First-principles data

We ran r2SCAN meta-GGA on C3H12AlN (R3m) (+3.6% biaxial strain in the (11-20) plane) and found that its theoretical energy band gap is 5.75 eV.
We ran r2SCAN+SOC on the IrRhW(010) surface (P21/m, monoclinic) (film thickness 8.7 Å) and found that its theoretical energy band gap is 0.00 eV.
We ran r2SCAN meta-GGA on AlGa2Mo3Sb3 (Fmm2, orthorhombic) (-2.4% biaxial strain parallel to (100)) and found that its theoretical energy band gap is 0.00 eV.
When Mn9O32P8 (P-1, triclinic) is calculated with HSE06 hybrid DFT, the theoretical energy band gap is 0.52 eV.
When Cl6LiOsTl (P-31c, trigonal) is calculated with r2SCAN+rVV10, the theoretical energy band gap is 0.47 eV.
When CuSbSn (P3m1, trigonal) is calculated with r2SCAN+rVV10, the theoretical energy band gap is 0.00 eV.
We ran r2SCAN meta-GGA on InSn3 (P21/m, monoclinic) and found that its theoretical energy band gap is 0.00 eV.
We ran HSE06 hybrid DFT on MgSnTe4Zn2 (I-4, tetragonal) (at the lattice parameters of CdSnZn2Te4) and found that its theoretical energy band gap is 1.27 eV.
We ran HSE06 hybrid DFT on CsLiF2 (I4/mcm) and found that its theoretical energy band gap is 7.07 eV.
We ran TASK on NaO9Rb2Ta3 (P-3m1, trigonal) (at the lattice parameters of K2NaTa3O9) and found that its theoretical energy band gap is 3.20 eV.
We ran DFT (PBEsol) on Y4PdAuPb2 (Pm) (1 + 1 superlattice) and found that its theoretical energy band gap is 0.00 eV.
When Ca2RhP (R3m) is calculated with HSE06 hybrid DFT, the theoretical energy band gap is 0.00 eV.
We ran r2SCAN+rVV10 on Ba2Bi2Sr (P-3m1, trigonal) and found that its theoretical energy band gap is 0.49 eV.
When S3SeSn4 (P4/mmm, tetragonal) (at the lattice parameters of Pb4S3Se) is calculated with DFT (PBEsol), the theoretical energy band gap is 0.00 eV. In the lab, SnS0.75Se0.25 (alloy, orthorhombic, Pnma) shows a smallest direct gap of 1.2 eV (film, UV-Vis transmission).
When Br8CdNa2U (P2/m, monoclinic) is calculated with HSE06 hybrid DFT, the theoretical energy band gap is 3.00 eV.
We ran HSE06 hybrid DFT on Cs2Ag2SeS (P21/m) and found that its theoretical energy band gap is 2.96 eV.